Calculated properties

Crystal & Symmetry & Case & Method & Result & measured \\
\hline
Sr2HfSnO6 & P4/mmm & - & GGA-PBEsol & theoretical band gap 2.68 eV & - \\
vaterite CaCO$_3$ (C2 model) & - & - & r2SCAN0 & formation energy -2.46 eV per atom & CaCO3 (trigonal, R-3c): formation enthalpy -1207 kJ/mol \\
MgGeN$_2$ & R-3m, No. 166 & - & GGA-PBE & elastic Debye temperature θ$_D$ 801.4 K & - \\
Ti & Fm-3m & - & GGA-PBEsol & cell volume per atom 16.7 Å^3/atom & Ti (P63/mmc): volume 17.66 Å³/atom (diffraction) \\
La$_2$O$_2$Se & P-3m1, No. 164 & substitutional titanium impurity at the lanthanum site (TiLa), on 1 of 12 sublattice sites & GGA-PBEsol & substitution energy E$_{sub}$ 3.40 eV & - \\
Al Σ11(113) with B and C & - & - & GGA-PBE & γ$_{GB}$ -0.321 J/m²; solute segregation energy ΔE$_{seg}$ -0.637 eV per solute; segregation energy of the least favorably bound solute -0.707 eV; GB expansion 0.332 Å & - \\
pyrite-type PbO$_2$ & Pa-3, No. 205 & - & r²SCAN & formation energy -0.93 eV per atom & PbO2 (plattnerite, P42/mnm): formation enthalpy -277.4 kJ/mol (298.15 K) \\
Me2Ge(NMe2)2 at 150 °C & - & - & B3LYP-D3(BJ) & saddle-point energy on oxide -0.19 eV; reaction energy ΔE on oxide -0.64 eV & - \\
Ac$_2$V$_2$O$_3$Te$_2$ & I4/mmm, No. 139 & - & r²SCAN & formation energy -2.41 eV per atom & - \\
KGe$_2$SbTe$_4$ & C2/m, No. 12 & - & r2SCAN+rVV10 & ε(0) 96.3 & - \\
K2CuMoF6 & P-3m1 & - & r2SCANh & theoretical smallest direct gap 2.86 eV; mass density 3.70 g/cm^3 & - \\
TaAu$_4$ & I4/m, No. 87 & - & r²SCAN & cell volume per atom 17.3 Å^3/atom & - \\
LiLa & P4/mmm, No. 123 & - & GGA-PBE & bulk modulus B$_0$ 23 GPa & - \\
SiAs$_2$ & P-42m, No. 111 & - & r2SCAN+rVV10 & cell volume per atom 21.9 Å^3/atom & SiAs2 (Pa-3): volume 18.21 Å³/atom (diffraction) \\
kotulskite (PdTe) & P63/mmc & - & r²SCAN & ρ(300 K) 27.5 micro-ohm cm & resistivity 61.7 μΩ cm (NiAs-type hexagonal, single crystal, 300 K, four-probe resistivity) \\
Ge:Ga ([Ga] = 10^20.35 cm⁻³) grown at 550 °C & - & - & VASP (PBEsol with hybrid band edges) & log₁₀(p/cm⁻³) 20.35 & - \\